Within MACE-MPA-0 (machine-learned potential), Cd₂SSe (P4̄m2) is found to have an average volume per atom of 28.2 Å³/atom.
Within r2SCAN+D4, YHO (yttrium hydride oxide) (Pnma) is found to have an average volume per atom of 12.4 Å³/atom.
Within vdW-DF-C09, Pt2Si (I4/mmm) (+0.75% uniaxial strain along [100]) is found to have an average volume per atom of 15.6 Å³/atom. When unstrained Pt2Si (I4/mmm) is measured, the volume is 15.49 Å³/atom (diffraction).
ilmenite-type MgGeO3 (R-3) was studied in DFT-PBEsol, where its average volume per atom equals 9.8 Å³/atom. Experimentally, it has a volume of 9.67 Å³/atom (diffraction).
Within r2SCAN+rVV10, LiBaBr₃ (Ama2) is found to have an average volume per atom of 28.8 Å³/atom.
Within DFT-r2SCAN, PdSb₂ (palladium diantimonide) (C2/m) (spin-restricted) is found to have an average volume per atom of 26.0 Å³/atom. In the lab, PdSb2 (Pa-3) shows a volume of 22.45 Å³/atom (diffraction).
Cs₃VO₄ (cesium orthovanadate) (I4̄3m) was studied in r2SCAN+rVV10, where its average volume per atom equals 23.4 Å³/atom.
Within r2SCAN+rVV10, K2PtH4 (P42/mnm) is found to have an average volume per atom of 17.5 Å³/atom.
Within DFT-r2SCAN, CsPbO(CO3) (P1) is found to have an average volume per atom of 17.7 Å³/atom.
Within DFT-r2SCAN, ZrPt (Cmcm) is found to have an average volume per atom of 19.1 Å³/atom. When ZrPt (Pm-3m) is measured, the volume is 18.13 Å³/atom (diffraction).
Hf₂NiSiP (P6₃/mmc) was studied in DFT-r2SCAN, where its average volume per atom equals 16.1 Å³/atom.
ZnGaPS (Pmn21) was studied in DFT-HSE06, where its average volume per atom equals 20.2 Å³/atom.
Zr2Ni (I4/mcm) (at 1.5 GPa) was studied in DFT-PBEsol, where its average volume per atom equals 17.5 Å³/atom. When Zr2Ni (I4/mcm) at ambient pressure is measured, the volume is 18.47 Å³/atom (diffraction).
Within AM05, zinc-blende ZnS (F4̄3m) is found to have an average volume per atom of 19.7 Å³/atom. As measured, it has a volume of 20.51 Å³/atom (diffraction).
Within DFT-r2SCAN, CaAg₂ (P6/mmm) is found to have an average volume per atom of 23.3 Å³/atom. As measured, CaAg2 (Imma) has a volume of 23.05 Å³/atom (diffraction).
tetragonal barium peroxide (I4/mmm) (spin-restricted) was studied in r2SCAN+rVV10, where its average volume per atom equals 16.3 Å³/atom. In the lab, BaO2 (I4/mmm) shows a volume of 16.52 Å³/atom (diffraction).